Reported measurements

composition & method & unit-cell volume [Å³] \\
\hline
ScN (Fm-3m, Z = 4, diffraction) & experiment & 87.53 \\
SbAsO3 (P21/c, Z = 4, diffraction) & experiment & 324.4 \\
EuPt2 (Fd-3m, Z = 8, powder X-ray diffraction) & experiment & 462.1 \\
OsS2 (erlichmanite (pyrite type), Pa-3, Z = 4, synthetic) & experiment & 177.5 \\
Dy3Al5O12 (garnet, Ia-3d, Z = 8) & experiment & 1746 \\
Tl2TeO3 (Pban, Z = 8, 298 K, diffraction) & experiment & 968 \\
NdSb2Pd (P4/nmm, Z = 2, diffraction) & experiment & 191.3 \\
Fe5Si3 (D8_8, P63/mcm, Z = 2) & experiment & 184.4 \\
C5H3N4 (P21/c, Z = 4, 173 K, diffraction) & experiment & 510 \\
Ga4Sr (BaAl4 type, I4/mmm, Z = 2) & experiment & 210.2 \\
NiTe (NiAs type, P63/mmc, 4 atoms per cell, 298 K) & experiment & 72.95 \\
C16H14K2N6O5 (C2, 86 atoms per cell, 293 K, diffraction) & experiment & 952.5 \\
CoIn2S4 (spinel, Fd-3m, 56 atoms per cell, 298 K) & experiment & 1184 \\
H10PdC3N2Cl2 (Pbcm, Z = 4, 296 K, diffraction) & experiment & 774.1 \\
KSn4P3O12 (R3c, hexagonal axes, Z = 6, 293 K, diffraction) & experiment & 2008 \\
Zn (hcp, P63/mmc, 2 atoms per cell) & experiment & 30.39 \\